Simulation summary

Crystal & Space group & System & Theory & Result & measured \\
\hline
Ca2Pd5Au2In & P4/mbm & - & r2SCAN & mean Bader charge (Ca) 1.43 e; mean Bader charge (Pd) -0.44 e; mean Bader charge (Au) -0.61 e; mean Bader charge (In) 0.54 e & - \\
SrGaAsO & P6₃mc & (101̄0) surface & band alignment in G0W0 (on r2SCAN's bands) & surface ionisation energy by G0W0 at the most stable face 4.79 eV; surface electron affinity by G0W0 2.25 eV & - \\
gadolinium oxytelluride & I4/mmm & - & r2SCAN & isochoric specific heat at 298 K 0.229 J/(g K) & - \\
Ca₂FeO₄ & Cmce & - & HSE06 & sizes of the largest moments within atomic spheres (Fe) 3.47 μB & - \\
IrSe₂F & C2/m & - & r2SCAN & mean on site force constant (Ir) 364 N/m; mean on site force constant (Se) 178 N/m; mean on site force constant (F) 103 N/m & - \\
Pb4La3BiO14 & C2 & - & r2SCAN & energy above hull 0.0 meV/atom; cohesive energy 4.99 eV/atom; density 8.36 g/cm³; formation energy with spin-orbit coupling -1.961 eV/atom & - \\
Cu₃TaTe₃Se & R3m & electron carriers & HSE06 + spin-orbit coupling & Seebeck coefficient at 900 K (doping 1e+18 per cm³) -737 μV/K; Seebeck coefficient at 900 K (doping 1e+19 per cm³) -539 μV/K; Seebeck coefficient at 900 K (doping 1e+20 per cm³) -341 μV/K; Seebeck coefficient at 900 K (doping 1e+21 per cm³) -147 μV/K & - \\
C₁₆H₈N₂ & P1̄ & P = 2 GPa & PET-OMat-S+D3(BJ) (machine-learned potential) & volume 9 Å³ per atom & C16H8N2 (P-1) at ambient pressure: volume = 10.38 Å³/atom (103 K, diffraction) \\